Calculated properties

Q: What does r2SCAN+D4 give for monoclinic AgCO2 (silver(I) oxalate) (space group #12)?
A: The volume is 11.8 Å³ per atom.
In the lab, AgCO2 (P21/c) shows a volume of 12.44 Å³/atom (300 K, diffraction).

Q: What does DFT (r2SCAN) give for tetragonal bismuth protactinium oxide BiPaO4 (space group #141)?
A: The volume is 13.7 Å³ per atom.

Task: estimate the DFT (r2SCAN) result for Hf3ZrTiZn4 (space group I4mm) (no spin).
Answer: volume 17.9 Å³ per atom

Q: What does DFT (r2SCAN) give for cubic hafnium iridium silicide Hf6Ir16Si7 (space group #225)?
A: The volume is 15.0 Å³ per atom.

Q: What does DFT (r2SCAN) give for PdH (space group Fm-3m)?
A: The volume is 8.6 Å³ per atom.
When it is measured, the volume is 8.52 Å³/atom (diffraction).

Q: What does r2SCAN+rVV10 give for orthorhombic lithium gold sulfide Li3AuS2 (space group #72)?
A: The volume is 16.8 Å³ per atom.
Experiment gives it a volume of 17.04 Å³/atom (153 K, diffraction).

Q: What does DFT (PBEsol) give for trigonal cadmium magnesium sulfide Cd2MgS3 (space group #156)?
A: The volume is 24.0 Å³ per atom.

Task: estimate the DFT (PBE) result for triclinic nickel manganese oxide Ni2Mn5O12 (space group #2).
Answer: volume 10.1 Å³ per atom

Task: estimate the DFT (r2SCAN) result for triclinic Na2KB3O6 (space group #2).
Answer: volume 12.3 Å³ per atom

Q: What does DFT (r2SCAN) give for Tl2WO4 (space group C2)?
A: The volume is 19.7 Å³ per atom.

Task: estimate the DFT (r2SCAN) result for rhombohedral cesium niobium tin bromide Cs2Nb3Sn5Br (space group #166).
Answer: volume 35.6 Å³ per atom

Q: What does DFT (PBEsol) give for half-Heusler ScNiSb (space group F-43m) (-0.5% biaxial strain in the (111) plane)?
A: The volume is 18.2 Å³ per atom.

Q: What does DFT (r2SCAN) give for orthorhombic K3PO4 (potassium phosphate tribasic) (space group #59)?
A: The volume is 16.6 Å³ per atom.

Task: estimate the DFT (r2SCAN) result for quadruple perovskite Fe4Cu3LaO12.
Answer: volume 9.9 Å³ per atom
Measurements on it find a volume of 10.21 Å³/atom (100 K, diffraction).

Q: What does DFT (r2SCAN) give for triclinic mercury gallium sulfide Hg3Ga6S11 (space group #1)?
A: The volume is 23.5 Å³ per atom.

Task: estimate the r2SCAN+rVV10 result for trigonal Sn2BO3Br (space group #150).
Answer: volume 19.0 Å³ per atom